Within r²SCAN, LiB₂ [P6/mmm, #191] is found to have a calculated E_gap of 0.0 eV. 3R-GaSe was studied in r2SCAN+rVV10, where its calculated Kane energy at the minimum direct band gap equals 2.92 eV and its calculated blueshift of the optical absorption onset from the electronic band gap equals 0.41 eV. K₁₃Fe₄O₁₇ [P1̄, #2] was studied in r2SCAN+U (remark: the magnetic order is undecided), where its net magnetic moment μ equals 0.3 μB per atom. Within r²SCAN, ordered K₁.₅Na₀.₅RuO₄ [P3̄m1, #164] is found to have a ρ_calc of 3.38 g/cm³ and a cohesive energy Ec of 4.24 eV atom⁻¹. CaF₂ [Fm3̄m, #225] was studied in PBEsol, where its reciprocal of the direction-averaged inverse hole effective mass equals 1.901 m0. Within LDA, YPd₂Si₂ [I4/mmm, #139] is found to have a N(E) within ~0.2 eV of EF of 0.506 states/eV per atom. Within r2SCAN+rVV10, KZn(BH₄)Cl₂ [P2₁/m, #11] is found to have a net magnetic moment μ of 0.0 μB per atom. KZn₄P₃ [P4/mmm, #123] was studied in r2SCAN+rVV10, where its atomic volume equals 20 A^3/atom. Experiment gives KZn4P3 (R-3m) a volume of 20.19 Å³/atom (200 K, diffraction).